DFT results

At the r2SCAN+rVV10 shifted to the HSE06 gap level, TlCrP2Se7 in C2 shows a calculated energy difference ΔE (absorption onset minus band gap) of 0.09 eV, a direct optical absorption onset E_onset at 10 μm⁻¹ of 2.50 eV, an absorption coefficient at 589 nm from direct transitions of 0.00 per μm and a limiting efficiency of a 0.5-micrometre-thick solar cell based on the direct absorption spectrum of 17.0 %.
According to PBEsol, rhombohedral BaGe7P12 in R-3 ((0001)-plane biaxial strain: -1%) has a strain-induced change in total energy of 1.716 meV per atom and an average in-plane stress (σxx + σyy)/2 (tensile > 0) of -1.244 GPa.
In experiments on K2Si4O9 (P63/m), the volume is 12.00 Å³/atom (diffraction). According to BLYP, K2Si4O9 in P63/m has a cell volume per atom of 12.8 Å^3/atom.
According to r²SCAN, Zr2TaPd in P4/mmm has a cell volume per atom of 19.4 Å^3/atom.
According to r²SCAN, Ca3Tl2Pb in Cmmm has an occupation n_6p per Pb atom of 3.5 and an occupied Pb 6p band center relative to the Fermi level of -1.76 eV.
According to r2SCAN+rVV10, tetragonal KEuCu2Te4 in P4mm has a calculated energy band gap of 0.00 eV.
According to r²SCAN, orthorhombic Ta3SiN in Cmcm has a single-crystal elastic constant C11 of 395 GPa, a single-crystal elastic constant C12 of 186 GPa, a single-crystal elastic constant C13 of 201 GPa, a single-crystal elastic constant C22 of 391 GPa, a single-crystal elastic constant C23 of 170 GPa and a single-crystal elastic constant C33 of 506 GPa.
According to r²SCAN, tetragonal Mg4TiZn5 in P4/mmm has an occupation n_3d per Ti atom of 3.3, an occupied Ti 3d band center relative to the Fermi level of -1.32 eV, an occupation n_3d per Zn atom of 10 and an occupied Zn 3d band center relative to the Fermi level of -7.61 eV.
According to GFN1-xTB (tight binding), orthorhombic Ti2C in Cmcm (remark: doubtful: it relaxed to a cell whose proportions differ from the given one's by over 8%) has a cell volume per atom of 12.7 Å^3/atom.
According to HSE06, a Sr_Hf-F_O pair in orthorhombic HfO2 in Pca21 has an E_bind ((F_O–Sr_Hf)^{-} from F_O^{+} + Sr_Hf^{2-}, > 0 is attractive) of 0.85 eV and an E_bind ((F_O–Sr_Hf)^{3-} from F_O^{-} + Sr_Hf^{2-}, > 0 is attractive) of 0.38 eV.
According to r²SCAN, a (11-23)-oriented rhombohedral La3ScO6 surface in R-3 has a surface energy σ of 0.99 J/m^2.
At the r²SCAN level, Mo3RuBe8 in P3m1 shows an enthalpy of formation of -0.35 eV per atom.
According to r²SCAN, tetragonal Sc4PdZn3 in P4/mmm has a minimum scandium–palladium bond distance d_min of 2.85 Å and a minimum scandium–zinc bond distance d_min of 2.87 Å.
At the r²SCAN level, La10Ga3As3 in P-62m shows a minimum lanthanum–arsenic bond distance d_min of 3.05 Å, a minimum lanthanum–gallium bond distance d_min of 3.11 Å and a nearest-neighbour La–La distance of 3.17 Å.
According to RPBE, a (100)-oriented tetragonal CaTbTl2 surface in P4/mmm (remark: on the TbTl side of (100), next to Ca, Tb and Tl) has a ΔE‡(N2* dissociation, RPBE) of 0.65 eV and a DFT-RPBE energy of side-by-side N2 dissociation products of -1.38 eV.
According to r²SCAN, Li3RaAs2 in C2/m has an electron DOS mass mde of 1.7 m0, an effective conduction band density of states (300 K) of 5.4e+19 cm^-3, an E_CB2 − E_CB1 of 1.39 eV, an effective mass of holes of 0.73 m0, an effective hole mass for density of states calculations of 1.6 m0 and a NV (300 K) of 5e+19 cm^-3.
According to r2SCAN+rVV10 with HSE06 band edges, Fm-3m YN(100) on Pmc21 AlGaN2(010) [wurtzite (10-10)] has a VBO (film relative to the substrate) of 1.13 eV and a CBO (film relative to the substrate) of -2.19 eV.
At the r²SCAN level, rhombohedral AgCuF6 in R-3 (300 K) shows a Λ_median of heat-carrying phonons of 29 nm, a median speed of heat-carrying phonons of 3.0 km/s and a median lifetime of the phonons responsible for heat conduction of 9.2 ps.
At the r2SCAN+rVV10 level, monoclinic SnBi in C2/m shows an EFG Vzz (Sn) of 2.47 ×10²¹ V/m², an EFG asymmetry (Sn) of 0.57, an EFG Vzz (Bi) of 9.61 ×10²¹ V/m², an EFG asymmetry (Bi) of 0.36, a magnitude of CQ(Bi) of 98.0 MHz and a highest NQR transition frequency for Bi of 16.2 MHz.
At the r²SCAN level, a (10-10)-oriented hexagonal Hf2TaC2N surface in P63/mmc shows a WF of 3.26 eV.
According to r²SCAN, tetragonal Ti4NiBi2 in I4/mcm has a max. atomic moment of 0.47 μ_B, a saturation magnetization of 0.00 T, an absolute spin polarisation at the Fermi level of 0.00 % and an energetic preference for ferromagnetism over the lowest-lying alternative ordering of -18 meV per magnetic atom.
According to r2SCAN+rVV10, cubic Ag3ZrTe4 in P-43m has an interband imaginary permittivity ε″ at 0.5 eV of 12, an interband imaginary permittivity ε″ at 0.75 eV of 3.7, an interband imaginary permittivity ε″ at 1 eV of 4.7, an interband imaginary permittivity ε″ at 1.25 eV of 2.9, an interband imaginary permittivity ε″ at 1.5 eV of 1.3 and an interband imaginary permittivity ε″ at 2 eV of 0.11.
At the r2SCAN+SOC level, rhombohedral ZrS2 in R-3m (remark: The undoped crystal's own electrons and holes change the coefficient by 10 μV/K or more up to 10¹⁸ per cm³ at 900 K, and the second set's often at heavier doping and lower temperature too. Those values hang on the gap, and on giving electrons and holes the same relaxation time. r2SCAN usually makes a gap too narrow. HSE06 gives these bands a gap of 1.58 eV) shows an intrinsic thermopower at 600 K of -258 uV/K and an intrinsic thermopower at 900 K of -172 uV/K.
According to r²SCAN, rhombohedral LaYMg17 in R3m has a cell volume per atom of 24.3 Å^3/atom.